{"formula": "Sr2Mo2O5N", "sg": "Pmmm", "xc": "r2SCAN+U", "remark": "metallic, and in good metals electrons carry most of the heat", "bulk over shear modulus": 1.96, "longitudinal sound speed [km/s]": 7.23, "transverse sound speed [km/s]": 3.99, "mean sound speed [km/s]": 4.44, "Debye temperature [K]": 566, "minimum lattice thermal conductivity [W/(m K)]": 1.5}
{"formula": "BaSr2O3", "sg": "P-3m1", "case": "(10-11) surface, ending in half a plane of Ba over O, from the bulk band edges", "xc": "r2SCAN meta-GGA", "surface ionization energy [eV]": 3.3}
{"formula": "YAuIn2", "sg": "Cmcm", "xc": "r2SCAN meta-GGA", "states at Fermi level with spin-orbit coupling [per eV per atom]": 0.41}
{"formula": "BaPtZn2Sn", "sg": "I4mm", "xc": "DFT (PBEsol)", "resistivity times mean free path, ρλ (in the basal plane) [10⁻¹⁶ Ω m²]": 16.80, "resistivity times mean free path, ρλ (along c) [10⁻¹⁶ Ω m²]": 23.70, "Poisson's ratio (Hill average)": 0.368, "longitudinal speed of sound in a polycrystal [km/s]": 3.366, "transverse speed of sound in a polycrystal [km/s]": 1.540, "elastic Debye temperature [K]": 182.8}
{"formula": "Cu2Ga2Te3S", "sg": "C2", "case": "antisite Ga on the Cu sublattice (Ga_Cu)", "xc": "r2SCAN+rVV10 with HSE06 band edges", "remark": "further charges may be stable", "zero phonon line (hole capture at charge 0) [eV]": 0.80, "relaxation energy (hole capture at charge 0) [eV]": 0.45}
{"formula": "CdCr2Se3S", "sg": "Imm2", "xc": "r2SCAN shifted to the HSE06 gap", "calculated onset above band gap [eV]": 0.58, "onset of direct absorption at 10 per μm [eV]": 2.29, "direct absorption at 589 nm [per μm]": 3.3, "efficiency of an ideal solar cell 0.5 μm thick by direct absorption [%]": 16.7}
{"formula": "InWO", "sg": "P-1", "xc": "r2SCAN meta-GGA", "density [g/cm³]": 9.69, "energy above competing phases [meV/atom]": 75, "cohesive energy [eV/atom]": 5.38, "states at Fermi level [per eV per atom]": 0.27}
{"formula": "NaTaOCl4", "sg": "C2", "xc": "r2SCAN+rVV10", "energy of formation [eV per atom]": -2.1}
{"formula": "CuMo3O10·H2O", "sg": "Pnma", "xc": "r2SCAN meta-GGA", "nearest neighbours (O–H) [Å]": 0.98, "nearest neighbours (Mo–O) [Å]": 1.70, "nearest neighbours (Cu–O) [Å]": 1.91}
{"formula": "Si5C3Ge2", "sg": "I-4m2", "xc": "optB88-vdW", "remark": "doubtful: it includes the strain energy of another functional's geometry", "energy of formation [eV per atom]": 0.2}
{"formula": "Zr2C", "sg": "R-3m", "xc": "r2SCAN meta-GGA", "elastic Debye temperature [K]": 415.0}
{"formula": "SrMg6Zn4", "sg": "P-6m2", "xc": "r2SCAN meta-GGA", "remark": "metallic, and in good metals electrons carry most of the heat", "bulk over shear modulus": 1.57, "longitudinal sound speed [km/s]": 4.86, "transverse sound speed [km/s]": 2.85, "mean sound speed [km/s]": 3.16, "Debye temperature [K]": 340, "minimum lattice thermal conductivity [W/(m K)]": 0.77}
{"formula": "TaMo2N3", "sg": "R32", "xc": "DFT (PBEsol)", "volume [Å³ per atom]": 10}
{"formula": "LaCuS2", "sg": "P21/c", "xc": "r2SCAN with spin–orbit coupling", "undoped carriers of each sign (900 K) [per cm³]": 9.4e+15}
{"formula": "Na3CmCl6", "sg": "R3", "xc": "r2SCAN+rVV10 shifted to the HSE06 gap", "refractive index at long wavelengths": 1.63, "electronic permittivity": 2.67, "refractive index at 589 nm": 1.65, "birefringence at long wavelengths": 0.004, "birefringence at 589 nm": 0.004, "Abbe number": 50}
{"formula": "Ba3SrTa2O9", "sg": "P63/m", "xc": "HSE06 hybrid DFT", "volume [Å³ per atom]": 17, "lab value": "volume = 16.35 Å³/atom (diffraction)"}
{"formula": "Sc2InYN4", "sg": "P2/m", "xc": "DFT (PBEsol)", "energy of formation [eV per atom]": -1.4}
{"formula": "ZrOTe", "sg": "P4/nmm", "case": "start: r²SCAN", "xc": "GW (G0W0 from r2SCAN)", "calculated band gap [eV]": 1.5}
{"formula": "Y3Mg3Au2Zn", "sg": "P-62m", "xc": "r2SCAN meta-GGA", "unscreened plasma energy of free electrons [eV]": 3.72, "least unscreened plasma energy over polarisations [eV]": 2.77, "lowest plasmon [eV]": 12.29, "plasmonic quality −ε1/ε2 at 633 nm": 0.57, "sunlight absorbed by an opaque piece [%]": 34, "daylight through a 10 nm film [%]": 28}
{"formula": "Ti3Pt3Ge2C", "sg": "I-4m2", "xc": "r2SCAN meta-GGA", "volume [Å³ per atom]": 16}
{"formula": "YWB4(211) surface", "sg": "Pbam", "case": "outermost layer YWB4, subsurface YWB4", "xc": "r2SCAN meta-GGA", "tensile surface stress averaged over directions [N/m]": 2.3}
{"formula": "Y8Ge5Se", "sg": "I-4", "xc": "r2SCAN meta-GGA", "mean Bader basin volume (Y) [Å³]": 17.2, "mean Bader basin volume (Ge) [Å³]": 34.7, "mean Bader basin volume (Se) [Å³]": 31.9}
{"formula": "WSn2", "sg": "I4/mcm", "xc": "DFT (PBEsol)", "lowest optical phonon at the zone centre (negative if imaginary) [cm⁻¹]": 101.3, "resistivity from phonons at 300 K (in the basal plane) [μΩ cm]": 17.82, "resistivity from phonons at 300 K (along c) [μΩ cm]": 24.06, "electron-phonon coupling constant λ": 0.187, "electrons' mean free path at 300 K [nm]": 11.30}
{"formula": "PdAu3Sn6", "sg": "P3m1", "case": "(0001) in-plane biaxial strain of -1.6%", "xc": "TASK", "remark": "doubtful: the average over energy may be far from the value at the Fermi level itself, and can even change the other way", "density of states within about 0.2 eV of the Fermi level [states/eV per atom]": 0.374}